Q: What does HISS+SOC give for TaV2Ni6Mg3 (Cmmm)?
A: The mean atomic volume is 13 Å³ per atom.

Q: What does HISS give for As2SiSr (I-42d, no. 122)?
A: The mean atomic volume is 25 Å³ per atom.

Q: What does SOGGA give for Ge2Si2TaV (C2/m, no. 12)?
A: The mean atomic volume is 14 Å³ per atom.

Q: What does DFT (r2SCAN) give for FeLi2Te2 (C2/m, no. 12)?
A: The mean atomic volume is 23 Å³ per atom.

Task: estimate the DFT (r2SCAN) result for Hf3In (Pm-3m).
Answer: mean atomic volume 21 Å³ per atom

Q: What does SevenNet-0 (machine-learned potential) give for Ir2PdTi3 (P4/mmm, no. 123)?
A: The mean atomic volume is 16 Å³ per atom.

Q: What does SG4 give for AlInN4Sc2 (P2/m, no. 10)?
A: The mean atomic volume is 11 Å³ per atom.

Q: What does DFT (r2SCAN) give for Ba2InO6Pt (Fm-3m, no. 225)?
A: The mean atomic volume is 14 Å³ per atom.

Task: estimate the DFT (r2SCAN) result for Be2MgTe3 (Cmc2_1, no. 36).
Answer: mean atomic volume 26 Å³ per atom

Q: What does r2SCAN+rVV10 give for N2OSi2 (Cmc2_1, no. 36)?
A: The mean atomic volume is 12 Å³ per atom.
In experiments on N2OSi2 (Cmc21), the volume is 11.76 Å³/atom (diffraction).

Task: estimate the DFT (r2SCAN) result for Ba2O9PbZr3 (C2, no. 5).
Answer: mean atomic volume 15 Å³ per atom

Q: What does DFT (r2SCAN) give for La4OZn2 (I4/mmm, no. 139)?
A: The mean atomic volume is 27 Å³ per atom.

Task: estimate the DFT (PBEsol) result for CsRbTe3 (Cmc2_1, no. 36).
Answer: mean atomic volume 41 Å³ per atom

Task: estimate the r2SCAN+rVV10 result for NSc (P6_3/mmc, no. 194) (non-spin-polarized).
Answer: mean atomic volume 11 Å³ per atom
Experiment gives NSc (Fm-3m) a volume of 10.94 Å³/atom (diffraction).

Task: estimate the DFT (r2SCAN) result for Ce2ClNO (P3m1, no. 156).
Answer: mean atomic volume 20 Å³ per atom

Task: estimate the hybrid DFT (HSE06) result for CoIrMg2Sn2 (P-4m2, no. 115).
Answer: mean atomic volume 19 Å³ per atom

Task: estimate the r2SCANh result for Zn16Ti7SiO32 (C2/m).
Answer: mean atomic volume 11 Å³ per atom

Q: What does r2SCAN+rVV10 give for Br9Cs3Li2Np (P-3m1, no. 164)?
A: The mean atomic volume is 33 Å³ per atom.

Q: What does DFT (r2SCAN) give for C3Si2Zr (P3m1, no. 156)?
A: The mean atomic volume is 12 Å³ per atom.

Task: estimate the DFT (r2SCAN) result for YMg4Au2 (P42/mnm).
Answer: mean atomic volume 21 Å³ per atom

Task: estimate the HISS result for CSnY2 (P6_3/mmc, no. 194).
Answer: mean atomic volume 22 Å³ per atom

Q: What does vdW-DF2 give for H5NCl2 (Imm2)?
A: The mean atomic volume is 14 Å³ per atom.

Q: What does DFT (r2SCAN) give for N2PU2 (I4/mmm, no. 139)?
A: The mean atomic volume is 17 Å³ per atom.

Task: estimate the DFT (r2SCAN) result for Ag2BaGeS4 (I222, no. 23).
Answer: mean atomic volume 24 Å³ per atom
Measurements on Ag2BaGeS4 (I-42m) find a volume of 23.36 Å³/atom (diffraction).